{"compound": "ZnAl7", "space_group": "Fm-3m", "method": "DFT (r2SCAN)", "principal EFG component V_zz at the Zn site [×10²¹ V/m²]": 0.00}
{"compound": "double perovskite La2MgGeO6", "system": "Er_La center", "method": "r2SCAN with HSE06 band edges", "zero-phonon line for electron capture in charge state +1 [eV]": 5.33, "reorganisation energy λ for electron capture by a centre of charge +1 [eV]": 1.35, "avg. phonon energy (e⁻ capture at q = +1) [meV]": 56, "lower-bound Huang-Rhys factor for capture of an electron by the defect with charge +1": 23.9, "classical barrier for electron capture by multiphonon emission at a center of charge +1 [eV]": 2.93, "luminescence band maximum for radiative capture of an electron by the defect with charge +1 [eV]": 3.98}
{"compound": "tetragonal Cd4SnSe5", "space_group": "No. 139", "system": "uniaxial strain ε = -1% along [110]", "method": "PET-MAD-S 1.6 (machine-learned potential)", "lowest optical-branch frequency at the BZ center (negative for an imaginary mode) [cm⁻¹]": 31.31}
{"compound": "YV2Ru2", "space_group": "I4/mmm", "method": "DFT (r2SCAN)", "ω_p [eV]": 3.04, "root mean square (RMS) electron velocity on the Fermi surface [×10⁵ m/s]": 2.98, "figure of merit ρ_0λ [×10⁻¹⁶ Ω m²]": 16.4, "minimum plasma frequency [eV]": 2.90, "largest principal plasma frequency [eV]": 3.11, "resistivity–mean free path product along the best axis [×10⁻¹⁶ Ω m²]": 15.9}
{"compound": "SrNi2GeN", "space_group": "Cmcm", "method": "DFT (r2SCAN)", "principal EFG component V_zz at the Sr site [×10²¹ V/m²]": -5.67, "η_Q(Sr)": 0.84, "magnitude of e²qQ/h at the Sr site [MHz]": 41.8, "highest zero-field quadrupole resonance frequency of the Sr nuclei [MHz]": 6.55, "principal EFG component V_zz at the Ni site [×10²¹ V/m²]": 1.67, "η_Q(Ni)": 0.47}
{"compound": "Zr4AuInN2", "space_group": "P-6m2", "method": "DFT (r2SCAN)", "imaginary part of the dielectric constant due to interband transitions at 0.5 eV": 23, "imaginary part of the dielectric constant due to interband transitions at 0.75 eV": 32, "imaginary part of the dielectric constant due to interband transitions at 1 eV": 36, "imaginary part of the dielectric constant due to interband transitions at 1.25 eV": 39, "imaginary part of the dielectric constant due to interband transitions at 1.5 eV": 32, "imaginary part of the dielectric constant due to interband transitions at 2 eV": 18}
{"compound": "monoclinic Rb3LaU2S6", "space_group": "No. 12", "method": "r2SCAN+rVV10", "ΔE_f [eV atom⁻¹]": -1.90}
{"compound": "rhombohedral Sc7BCl12", "space_group": "No. 146", "method": "DFT (r2SCAN)", "V/N [Å^3/atom]": 22.1, "measured": "Sc7BCl12 (R-3): volume = 21.75 Å³/atom (diffraction)"}